DFT results

DFT (r2SCAN) gives Mn₄SnSb₃ (P-6m2) a volume per atom of 21.4 Å3/atom.
DFT (r2SCAN) predicts that CuSiNS (R3m) has a volume per atom of 19.5 Å3/atom.
HISS gives CaF2-type nickel disilicide ((110)-plane biaxial strain: -1.5%) a volume per atom of 12.6 Å3/atom. Experimentally, unstrained NiSi2 (Fm-3m) has a volume of 13.17 Å³/atom (diffraction).
r²SCAN+SOC gives Y₄HfZrZn₆ (C2/m) a volume per atom of 20.9 Å3/atom.
DFT (r2SCAN) gives SrMgCuSi₂ (I-4m2) a volume per atom of 19.7 Å3/atom.
DFT (r2SCAN) predicts that Ti₃VAl₂N₂ (P-3m1) (P-3m1-ordered, unlike-pair fraction 0%) has a volume per atom of 12.7 Å3/atom.
DFT (r2SCAN) gives Mg₂Zr₄O (C2/m) a volume per atom of 19.8 Å3/atom.
r²SCAN+SOC predicts that NbZnGa (P4/nmm) has a volume per atom of 15.5 Å3/atom.
DFT (r2SCAN) gives Sr2Mg3S5 (Cmcm) a volume per atom of 22.7 Å3/atom.
DFT (r2SCAN) gives Ta₄GeB (P4/mcc) a volume per atom of 15.1 Å3/atom.
SevenNet-l3i5 (machine-learned potential) predicts that In3Y4BN8 (P3m1) (at 2.5 GPa) has a volume per atom of 15.9 Å3/atom.
r²SCAN+rVV10 gives C16H13NO3S2 (P21) a volume per atom of 9.9 Å3/atom.
DFT (r2SCAN) predicts that NbCoIr (P6₃/mmc) has a volume per atom of 13.9 Å3/atom.
DFT (r2SCAN) gives CaYHf₂N₄ (R-3m) a volume per atom of 12.9 Å3/atom.
DFT (r2SCAN) predicts that SrInRuO₅ (Pna2₁) has a volume per atom of 12.7 Å3/atom.
DFT-PBEsol gives BaSrCd₂Bi₂H₂ (P4mm) ((1+1) SL) a volume per atom of 24.0 Å3/atom.